Ta2Ag [P4/nmm] / r2SCAN / density of states within about 0.2 eV of the Fermi level: 0.585 states/eV per atom
Bi2Se2S [Immm, no. 71] / r2SCAN+rVV10 / volume: 29.1 Å³ per atom
crystalline Ta3AlC4/a-Al2O3 gate stack / r2SCAN with HSE06 band edges (remark: a learned potential made the glass; doubtful) / hole barrier: 4.614 eV
CrLiRb2Br6 [P-3m1, no. 164] / LDA / mean electron effective mass: 1.39 electron masses
Co8Nb [I4/mmm, no. 139] / r2SCAN / unscreened plasma energy of free electrons: 3.94 eV / least unscreened plasma energy over polarisations: 3.55 eV / lowest plasmon: 12.50 eV / sunlight absorbed by an opaque piece: 36 % / daylight through a 10 nm film: 15 % / width of hyperbolic range: 0.00 eV
Hf3NbC2As2 [P3m1] / r2SCAN / field gradient Vzz (Nb): -2.31 ×10²¹ V/m² / field gradient's asymmetry (Nb): 0.00 / quadrupole coupling size (Nb): 17.9 MHz / highest NQR line (Nb): 2.98 MHz
Mn3Ni2O8 [C2/m, no. 12], (31-1) surface plane, terminated by O over MnO2, from the bulk band edges / HSE06 / surface ionization energy: 7.53 eV
rutile titania [P42/mnm, no. 136], v_{Ti}-Nb_{Ti} pair / HSE06 (remark: sensitive to the host's soft mode; shallow levels aren't counted) / lowest stable charge: -3 e
Sn2PuTlBr8 [P2/m, no. 10] / r2SCAN+rVV10 / net magnetic moment: 0.42 μB per atom
GeTeSe [Immm, no. 71], n-type carriers / r2SCAN + SOC (remark: The undoped crystal's own electrons and holes change the coefficient by 10 μV/K or more up to 10²¹ per cm³ at 300 K, up to 10²¹ at 600 K and up to 10²¹ at 900 K, and the second set's often at heavier doping and lower temperature too. Those values, of which some even have their sign reversed, hang on the overlap, and on giving electrons and holes the same relaxation time. r2SCAN can close a real gap) / highest power factor over relaxation time (300 K): 1.1 ×10¹⁰ W/(m K² s) / highest power factor over relaxation time (600 K): 4.3 ×10¹⁰ W/(m K² s) / highest power factor over relaxation time (900 K): 8.0 ×10¹⁰ W/(m K² s)
HgMgS2 [P3m1, no. 156] / HSE06 + SOC / undoped conductivity over relaxation time (900 K): 0.00016 ×10¹⁸ per Ω m s
Ba3Ir(CN)3 [P63/m] / HSE06 / calculated least direct gap: 1.75 eV / calculated band gap with spin-orbit coupling: 1.18 eV / density: 5.29 g/cm³ / energy above competing phases: -109 meV/atom
CsMnBr3 (cesium manganese tribromide) [R-3m, no. 166] / r2SCAN+U+rVV10 / electron mass (in the ab plane): 1.1 m_e / electron mass (along c): 5.9 m_e
α-quartz SiO2 [P3221], C on O's site next to Zr on Si's site / HSE06 (remark: C_O–Zr_Si(+4) has rearranged away from the named sites; C_O–Zr_Si(+4) may not be converged; the host may rearrange around C_O–Zr_Si(+4); a lower state of C_O–Zr_Si(+4) may be missing) / net spin moment (charge +4): 0 μB
Co3Cs2S4 [Ibam, no. 72] / r2SCAN / mean Bader basin volume (Cs): 34.2 Å³ / mean Bader basin volume (Co): 12.8 Å³ / mean Bader basin volume (S): 28.5 Å³
MgBaO2 [P3121, no. 152] / r2SCAN / largest longitudinal e: 0.62 C/m² / largest longitudinal d: 8.0 pC/N / largest shear d: 16.4 pC/N / size of hydrostatic d: 0.0 pC/N / largest longitudinal g: 69.3 mV m/N / largest thickness coupling k2: 2.5 %
ZnNiPtO4 [Imma], at 600 K / r2SCAN+U / lattice thermal conductivity (a): 12 W/(m K) / lattice thermal conductivity (b): 21 W/(m K) / lattice thermal conductivity (c): 14 W/(m K)
Zr2N2Se [P63/mmc, no. 194], Fe_{Zr} defect, at the chemical potential limit most favorable to the defect / r2SCAN with HSE06 band edges (remark: further charges may be stable) / formation energy with Fermi level at valence band top (charge +1): 3.35 eV / formation energy with Fermi level at valence band top (charge 0): 2.96 eV / formation energy with Fermi level at valence band top (charge -1): 3.18 eV / formation energy with Fermi level at valence band top (charge -2): 4.52 eV
VCu3Te3S [R3m, no. 160] / r2SCAN / quadrupole coupling size (S): 6.04 MHz / highest NQR line (S): 3.02 MHz
UIn3Cl7 [Cm, no. 8] / r2SCAN+U / calculated least direct gap: 1.15 eV / calculated band gap with spin-orbit coupling: 1.09 eV
kyawthuite (bismuth antimonate) [C2/c, no. 15], v_{O} defect, Wyckoff site 8f, x = 0.1, y = 0.09, z = 0.96, optimal growth conditions for forming this defect / r2SCAN with HSE06 band edges (remark: further charges may be stable) / formation energy with Fermi level in mid gap: 0.75 eV
LaNbO4 (lanthanum niobate) [P4/nbm, no. 125] / SevenNet-0 (machine-learned potential) (remark: without LO-TO splitting) / highest zone-center phonon frequency: 748 cm⁻¹ [measured: LaNbO4 (monoclinic fergusonite, C2/c): highest zone-centre phonon 803.4 cm⁻¹ (powder, 300 K, Raman spectroscopy)]
BaZnBi3 [Pmn21] / r2SCAN+rVV10 / mean Bader basin volume (Ba): 28.9 Å³ / mean Bader basin volume (Zn): 19.9 Å³ / mean Bader basin volume (Bi): 37.4 Å³
Ga4ZnPt2 [R-3m, no. 166] / r2SCAN / elastic constant (C11): 59.7 GPa / elastic constant (C12): 45.6 GPa / elastic constant (C13): 72.0 GPa / elastic constant (C33): 219 GPa / elastic constant (C44): 13.8 GPa
MnTl2LiBr5 [Cmc21, no. 36] / r2SCAN+U+rVV10 shifted to the HSE06 gap / refractive index at long wavelengths: 2.07 / electronic permittivity: 4.28 / refractive index at 589 nm: 2.15 / birefringence at long wavelengths: 0.034 / birefringence at 589 nm: 0.037 / Abbe number: 18
C13H18ClNO2 [P-1] / r2SCAN+rVV10 / quadrupole coupling size (Cl): 68.3 MHz / highest NQR line (Cl): 34.2 MHz
CaMnSnO4 [Imma] / r2SCAN+U / calculated least direct gap: 1.07 eV / calculated band gap with spin-orbit coupling: 1.07 eV
Cu2SrO2 [I41/amd, no. 141], H_{i} defect / DD-RSH-CAM / transition level above valence band (+1/0): 2.43 eV / transition level below conduction band (+1/0): 1.77 eV / transition level above valence band (0/-1): 2.70 eV / transition level below conduction band (0/-1): 1.49 eV
CuY3SiS7 [P63, no. 173] / r2SCAN / formation energy: -1.77 eV per atom
Fm-3m TaN(100) on P63mc BeO(10-10) / r2SCAN+rVV10 / shortest distance across: 1.80 Å / interface dipole: -0.292 eV
MoNiO3 [R3c, no. 161] / r2SCAN+U / net magnetic moment: 0.00 μB per atom
C2H4N8O6 [P-1] / r2SCAN+rVV10 / shear modulus: 6.4 GPa / Young's modulus: 16.9 GPa / Poisson ratio: 0.33 / density: 1.91 g/cm³ / hydrostatic bulk modulus: 14.9 GPa / universal anisotropy index: 2.5